DFT results

Formula, Symmetry, Case, Functional, Remark, Calculated E_gap [eV], lab value
rubidium lithium plutonium oxide (Rb2Li2PuO6), R-3m, -, HSE, -, 2.49, -
BiScIrO6, P21/c, -, r2SCAN+rVV10, -, 0.34, -
BaLaSn2Ge2, P-3m1, -, HSE, -, 0.00, -
YS2Cl2, P-1, -, r2SCAN+rVV10, -, 1.67, -
lithium nickel cobalt oxide (LiNi4CoO6), C2/m, -, r2SCAN+rVV10, -, 1.66, -
NbS2Cl2, C2/m, cell and ions relaxed in r2SCAN+rVV10, PBE0, it relaxed far from the starting structure, 3.14, "band gap = 1.89 eV (single crystal, 298 K, indirect, optical absorption)"
Mg2GaSn intermetallic, I4/mmm, -, HISS+SOC, -, 0.00, -
PbTiO3, P2/c, -, G0W0 with spin-orbit coupling, -, 4.55, -
Ra2LaWO6, R-3m, -, HSE, -, 0.87, -
strontium calcium lead telluride (SrCaPb2Te4), Imma, "Imma ordered phase, 62% dissimilar pairs", GGA-PBEsol, -, 1.15, -
Al2PAs, P3m1, +3% uniaxial strain along [0001], DD-r2SCANH, -, 2.45, -
zirconium telluride (ZrTe2), P-3m1, -, optB88-vdW, -, 0.00, -
BaPb3Te4, Cmmm, -, HSE, -, 1.54, -
cadmium beryllium selenide (CdBe3Se4), Pmn21, -, r2SCAN+rVV10, -, 3.10, -
Al3Ge2As3, R3m, -, HSE, -, 1.48, -
ZrVRu2 intermetallic, Fm-3m, -, HSE, -, 0.00, -
sodium zirconium bromide (Na2ZrBr6), R-3, -, r2SCAN+rVV10, -, 3.11, -
Li2UZrO6, R3, -, r²SCAN, -, 2.32, -
zirconium tungsten oxide (ZrW2O8), Pmn21, -, HSE, -, 4.95, ZrW2O8 (P213): band gap = 4.0 eV
ordered Mg0.5Hg0.5Se, I-42d, -, GGA-PBEsol, -, 0.72, -
tantalum niobium germanide (Ta2NbGe6), C222, -, HSE, -, 0.00, -
FeRh2Co, I-4m2, -, PBEsol+DMFT, -, 0.00, -
thallium bismuth indium oxide (TlBi2InO6), R3, -, HSE, -, 3.27, -
potassium strontium iodide (K2Sr3I8), C2/m, -, HSE, -, 5.07, -
lithium thallium terbium chloride (LiTl2TbCl6), P21/c, -, HSE, 4f levels left out, 5.16, -
Y5Ag4Zn intermetallic, P4/mmm, -, r²SCAN, -, 0.00, -
In4P2AsSb, P-42m, -, M08-HX, -, 2.54, -
LiBi, P4/mmm, "(110) surface, 21.3 Å film", optB86b-vdW, -, 0.00, "bulk LiBi (P4/mmm): band gap = 0 eV (a metal, no gap)"
copper palladium selenide (CuPdSe4), P2/c, -, r²SCAN, -, 0.00, -
GePb2Te3, P-3m1, -, HSE, -, 0.99, -
mercury zirconium sulfide (HgZr4S8), R-3m, -, HSE, -, 0.37, -
In6P3NSb2, P3m1, -, HISS, -, 0.00, -